With DFT-r2SCAN, we obtain for L12 PaIr₃ an atomic volume of 16.8 A^3/atom. Measurements on PaIr3 (Pm-3m) find a volume of 16.57 Å³/atom (diffraction).

Calculations on trigonal MnScIrO₆ (P3̄1c, #163) with DFT-HSE06 yield a maximum absolute site-projected moment within Mn spheres of 2.98 μ_B, a maximum absolute site-projected moment within Ir spheres of 0.88 μ_B and a maximum absolute site-projected moment within O spheres of 0.19 μ_B.